Calculated properties

compound	space group	system	theory	remark	result	lab value
CsSrCO3F	P-6m2, hexagonal	-	HSE06	doubtful	hole eff. mass (directional harmonic avg.) 2.172 m0	-
Ga4InAs5	I-4m2, tetragonal	-	EV93	-	hole eff. mass (directional harmonic avg.) 0.112 m0	-
Hf2SnS2Se4	P3m1	-	optB88-vdW	-	hole eff. mass (directional harmonic avg.) 0.287 m0	-
InGa3TeSeS2	Cm, monoclinic	-	PBEsol+D3(BJ)	-	hole eff. mass (directional harmonic avg.) 0.171 m0; energy relative to the composition-weighted average of Ga4TeSeS2 and In4TeSeS2 in their Cm forms 17.28 meV per atom	-
LiBi2NbSe6	C2/m, monoclinic	-	PBEsol	doubtful: the gap is so narrow that the bands may be inverted	hole eff. mass (directional harmonic avg.) 0.334 m0	-
CdHgZn6S8	P3m1	-	PBEsol	-	hole eff. mass (directional harmonic avg.) 0.452 m0; arithmetic mean of the Voigt and Reuss shear moduli 27.60 GPa; aggregate Young's modulus Y (VRH) 73.44 GPa; C11 108.1 GPa; C12 54.15 GPa	-
TlGa3Al2N6	P3m1, trigonal	-	r2SCAN	-	hole eff. mass (directional harmonic avg.) 0.542 m0	-
B7As3Sb4	R3, rhombohedral	biaxially strained by -1.2% in the (0001) plane	GLLB-SC	-	hole eff. mass (directional harmonic avg.) 0.236 m0	-
Se4I4BrCl3	P1, triclinic	-	rVV10	-	hole eff. mass (directional harmonic avg.) 0.819 m0; arithmetic mean of the Voigt and Reuss shear moduli 3.82 GPa; aggregate Young's modulus Y (VRH) 10.29 GPa; maximum phonon frequency at Γ (simulation cell) 318.4 cm⁻¹; energy relative to the composition-weighted average of SeICl and SeIBr in their P1 forms 0.931 meV per atom; Poisson's ratio ν_H in the Hill approximation 0.345	-
C4O2Se4	P21/c	+1.5% biaxial strain in the (010) plane	rVV10	doubtful	hole eff. mass (directional harmonic avg.) 2.579 m0	-
RbCaH3	Pm-3m	+0.8% biaxial strain in the (001) plane	r2SCAN	doubtful	hole eff. mass (directional harmonic avg.) 1.693 m0	-
SrPbSn2O6	I-42m	+3% biaxial strain in the (100) plane, other dimensions held	WC	-	hole eff. mass (directional harmonic avg.) 1.393 m0	-
chalcopyrite copper gallium disulfide	-	-	PBEsol	-	hole eff. mass (directional harmonic avg.) 0.346 m0	hole mass = 0.69 m_e (single crystal, Hall-effect analysis)
GeBi2Sb2S7	P-3m1, trigonal	-	TASK	-	hole eff. mass (directional harmonic avg.) 0.899 m0	-
CuAg3Hg2Si2S8	P1	at 1 GPa	BEEF-vdW	-	hole eff. mass (directional harmonic avg.) 0.723 m0	-
Ca2Zr2PbGeO10	P1, triclinic	-	AM05	doubtful	hole eff. mass (directional harmonic avg.) 3.196 m0	-
C2H8N4O3	P21/c	at 1.5 GPa	r2SCAN+D3(BJ)	-	hole eff. mass (directional harmonic avg.) 3.269 m0	-